Simulation summary

Calculations on Sc3GaN (space group Pm-3m) with r²SCAN yield a mean atomic volume of 16.7 Å³/atom.
Calculations on CoTiN2 (space group I-42d) with HSE yield a theoretical energy gap of 1.68 eV.
In experiments on unstrained Ba2V3O9 (P21), the volume is 14.70 Å³/atom (diffraction). Calculations on Ba2V3O9 (space group P21) (+2.25% uniaxial strain along [001]) with PET-OMat-S (machine-learned potential) yield a mean atomic volume of 16.1 Å³/atom.
With r²SCAN, we obtain for UFe2Zn20 (space group Fd-3m) a nearest-neighbour bond length d(Fe–Zn) of 2.47 Å, a shortest Zn–Zn bond length of 2.61 Å and a nearest-neighbour bond length d(U–Zn) of 3.02 Å.
With r²SCAN, we obtain for a self-trapped electron polaron in RbZnBe3F9 (space group P-6c2) a trapping energy of 0.97 eV, a trap level below the conduction band edge of 3.73 eV, a strain energy of the distorted lattice of 2.76 eV and an activation energy for hopping of 0.83 eV.
With r²SCAN, we obtain for Ir4Rh (space group I4/m) a mean atomic volume of 14.1 Å³/atom.
With PBEsol+DMFT, we obtain for C40 CrSi2 (space group P6222) (-1.5% biaxial strain in the (0001) plane) a maximum long-time d-shell magnetic moment in the paramagnetic phase of 0.065 Bohr magnetons and an instantaneous d-shell moment (maximum over sites) of 1.790 Bohr magnetons.
With r²SCAN, we obtain for La2Au4Al3Si (space group P-4m2) (remark: metallic, and in good metals electrons carry most of the heat) a Pugh's ratio B/G of 2.40, a longitudinal sound velocity v_L of 4.13 km/s, a v_t of 2.14 km/s, an average sound velocity of 2.39 km/s, a Debye characteristic temperature of 260 K and a κ_ph,min of 0.62 W m-1 K-1.
Calculations on CuPd2Ir3O6 (space group P-3m1) with r²SCAN yield a ΔH_f of -0.52 eV per atom.
With r2SCAN+rVV10, we obtain for NpSb2 (space group Cmce) a N(E_F) including spin-orbit coupling of 0.32 per eV per atom.
With r²SCAN, we obtain for Li2PbPuS4 (space group P2/m) a theoretical min. direct gap of 0.37 eV.
With r2SCAN+rVV10, we obtain for YAlC (space group Cmcm) an Y a-axis RMS displacement at 298 K of 0.059 Å, an Y rms displacement from equilibrium along b, ⟨u_b²⟩^(1/2), at 298 K of 0.070 Å, an rms thermal displacement of Y atoms parallel to c at 298 K of 0.062 Å, an Al a-axis RMS displacement at 298 K of 0.068 Å, an Al rms displacement from equilibrium along b, ⟨u_b²⟩^(1/2), at 298 K of 0.067 Å and an rms thermal displacement of Al atoms parallel to c at 298 K of 0.084 Å.
Calculations on BaPdSn2Si (space group I4mm) with r²SCAN yield an imaginary part of the interband dielectric function at 0.5 eV of 63, an imaginary part of the interband dielectric function at 0.75 eV of 41, an imaginary part of the interband dielectric function at 1 eV of 31, an imaginary part of the interband dielectric function at 1.25 eV of 14, an imaginary part of the interband dielectric function at 1.5 eV of 13 and an imaginary part of the interband dielectric function at 2 eV of 20.
Calculations on Ni5P6TeO24 (space group R3) with r2SCAN+U yield a nearest-neighbour bond length d(P–O) of 1.49 Å, a nearest-neighbour bond length d(Te–O) of 1.88 Å and a nearest-neighbour bond length d(Ni–O) of 1.92 Å.
With r²SCAN, we obtain for RbInO2 (space group R-3m) an electron effective mass m* of 0.30 m₀.
With r²SCAN, we obtain for Ca2GeS4 (space group Ama2) an energy separation between the two highest valence bands of 0.06 eV.
With r2SCAN+rVV10, we obtain for (NO)(PF6) (space group P21) a mean atomic volume of 11.7 Å³/atom.
Calculations on amorphous arsenic-tellurium (13 at.% As and 87 at.% Te) with r2SCAN+rVV10 (remark: a learned potential made the glass; its conductivities tend to be high) yield a Cahill-Watson-Pohl minimum thermal conductivity at T = 300 K of 0.23 W m-1 K-1, a high-temperature minimum thermal conductivity (Cahill model) of 0.23 W m-1 K-1, a longitudinal sound velocity v_l of 2.14 km/s and a shear-wave velocity V_S of 1.14 km/s.
With Boltzmann equation in the hybrid HSE06, we obtain for Y2ZrO5 (space group Pnma) a relative weight of the Wigner coherence term in κ_lat at 300 K (BTE with the HSE06 hybrid functional) of 10.77 %, a max/min LTC anisotropy at 300 K (DFT-HSE06 + BTE) of 1.34, a HSE06-BTE phonon thermal conductivity at 300 K, minimised over all directions of 5.46 W m-1 K-1, an average frequency-normalised phonon broadening at 300 K at the HSE06 level of 2.0 % and an orientationally averaged κ_ph at T = 300 K from the BTE with HSE06 force constants of 6.35 W m-1 K-1.
Calculations on NaAgSnBr6 (space group P312) with r2SCAN+rVV10 yield a ΔH_f of -0.89 eV per atom.
Calculations on HfZrCN (space group Pmm2) with HSE yield a mean atomic volume of 12.2 Å³/atom.
With HSE, we obtain for Ba4Cu3TiO9 (space group Pm-3n) a theoretical energy gap of 2.67 eV.
Calculations on InSb2Te (space group P-1) with rVV10 (remark: doubtful: it includes the strain energy of another functional's geometry) yield a ΔH_f of -0.04 eV per atom.
With r²SCAN, we obtain for ZrGeO4 (space group I-4m2) a Hill-averaged shear modulus G_H of 58.99 GPa, an E_Hill of 160.3 GPa, an elastic stiffness constant C11 of 317.5 GPa, an elastic stiffness constant C12 of 109.3 GPa and an elastic stiffness constant C13 of 143.8 GPa.